[r²SCAN] orthorhombic HfNb2P (hafnium niobium phosphide) (Cmcm), (0 1 0) slab, 9.8 Å film: mean density of states in a window of roughly ±0.2 eV centred on EF = 0.783 states/eV per atom
[PBEsol] rhombohedral Al5N2As3 (R3m): mean density of states in a window of roughly ±0.2 eV centred on EF = 0.086 states/eV per atom
[r²SCAN] tetragonal Ta-V compound TaV7 (I4/mmm), +1.5% shear strain between [001] and [100]: mean density of states in a window of roughly ±0.2 eV centred on EF = 1.680 states/eV per atom, E(ε) − E(0) = 0.098 meV per atom, shear stress σs = 0.188 GPa
[r²SCAN] orthorhombic Ba-Sn-Bi compound BaSnBi2 (Cmcm), +2% biaxial strain in the (100) plane: mean density of states in a window of roughly ±0.2 eV centred on EF = 0.450 states/eV per atom, E(ε) − E(0) = 2.604 meV per atom, mean biaxial stress (tension positive) = 0.650 GPa
[r²SCAN+D3(BJ)+SOC] (1 0 0) tetragonal Zr-Rh-Ga compound Zr4RhGa surface (I422), 16.6 Å film: mean density of states in a window of roughly ±0.2 eV centred on EF = 0.896 states/eV per atom
[HSE06] IrO2 (P42/mnm), +2% uniaxial strain along [110], other dimensions held: mean density of states in a window of roughly ±0.2 eV centred on EF = 0.393 states/eV per atom
[HSE06] Ni-Au-Cu compound Ni2AuCu8, (001) film, about 11 Å thick (on the ordered crystal's own axes), with Ag for the outermost Cu: mean density of states in a window of roughly ±0.2 eV centred on EF = 0.273 states/eV per atom
[PBEsol] (1 0 0) tetragonal Co-Pd compound Co6Pd surface (I4/mmm), 3.8 Å film: mean density of states in a window of roughly ±0.2 eV centred on EF = 1.325 states/eV per atom, near-EF spin polarization = -76.32 %, highest spin moment of any atom = 1.968 μB
[HSE06] orthorhombic Ni-Cu-In compound Ni2CuIn (Pmmm): mean density of states in a window of roughly ±0.2 eV centred on EF = 0.299 states/eV per atom, ⟨vF⟩ = 7.077 10⁵ m/s
[SG4] tetragonal Mo-Ru-Al compound MoRu3Al2 (P4/mmm), on the lattice of MoRu3Si2: mean density of states in a window of roughly ±0.2 eV centred on EF = 0.670 states/eV per atom
[optB88-vdW] MgLaNi2P2 (P-3m1): mean density of states in a window of roughly ±0.2 eV centred on EF = 0.496 states/eV per atom
[r²SCAN] GaSnBi (I4mm): mean density of states in a window of roughly ±0.2 eV centred on EF = 0.499 states/eV per atom, ⟨vF⟩ = 11.46 10⁵ m/s
[PBEsol] tetragonal Ta-Mn-Rh compound TaMnRh6 (P4/mmm): mean density of states in a window of roughly ±0.2 eV centred on EF = 0.918 states/eV per atom, near-EF spin polarization = 31.34 %, highest spin moment of any atom = 3.144 μB
[OFR2] tetragonal W-Al compound WAl3 (P4/mmm) (remark: doubtful): mean density of states in a window of roughly ±0.2 eV centred on EF = 0.468 states/eV per atom, ⟨vF⟩ = 6.043 10⁵ m/s
[r²SCAN] Cu (R-3m): mean density of states in a window of roughly ±0.2 eV centred on EF = 0.294 states/eV per atom, ⟨vF⟩ = 10.54 10⁵ m/s
[HSE06] trigonal Rh-Pt-Ga compound Rh3PtGa2 (P-3m1): mean density of states in a window of roughly ±0.2 eV centred on EF = 0.373 states/eV per atom
[LDA] TaNbCo3Ni (R3m): mean density of states in a window of roughly ±0.2 eV centred on EF = 1.302 states/eV per atom
[r²SCAN] orthorhombic Mn-Ga compound Mn3Ga (Pmm2), at 4 GPa: mean density of states in a window of roughly ±0.2 eV centred on EF = 0.698 states/eV per atom, ⟨vF⟩ = 3.198 10⁵ m/s, near-EF spin polarization = -41.64 %, highest spin moment of any atom = 3.573 μB, enthalpy relative to the P63/mmc phase = 80.35 meV per atom; vs experiment: Mn3Ga (I4/mmm) at ambient pressure: ordered moment 3 μB (powder, for Mn, neutron diffraction)
[AM05] tetragonal Hf2SnSb3 (hafnium tin antimonide) (P-4m2): mean density of states in a window of roughly ±0.2 eV centred on EF = 0.373 states/eV per atom
[MS2] cubic Ba-Ag compound BaAg5 (F-43m): mean density of states in a window of roughly ±0.2 eV centred on EF = 0.634 states/eV per atom
[AM05] tetragonal Ca-Ga-Al compound CaGa3Al (I4mm), at 8 GPa: mean density of states in a window of roughly ±0.2 eV centred on EF = 0.176 states/eV per atom
[HSE06] La-Ag-Zn compound LaAg2Zn2, (100) film, about 8 Å thick (on the ordered crystal's own axes), with Au for the outermost Ag: mean density of states in a window of roughly ±0.2 eV centred on EF = 0.463 states/eV per atom
[PBEsol] cubic Al3Si (aluminum silicide) (Pm-3m) (remark: doubtful): mean density of states in a window of roughly ±0.2 eV centred on EF = 0.438 states/eV per atom, ⟨vF⟩ = 9.994 10⁵ m/s
[LDA] trigonal InGaPSb (P3m1), -3% biaxial strain in the (0001) plane, other dimensions held: mean density of states in a window of roughly ±0.2 eV centred on EF = 0.199 states/eV per atom, ⟨vF⟩ = 3.822 10⁵ m/s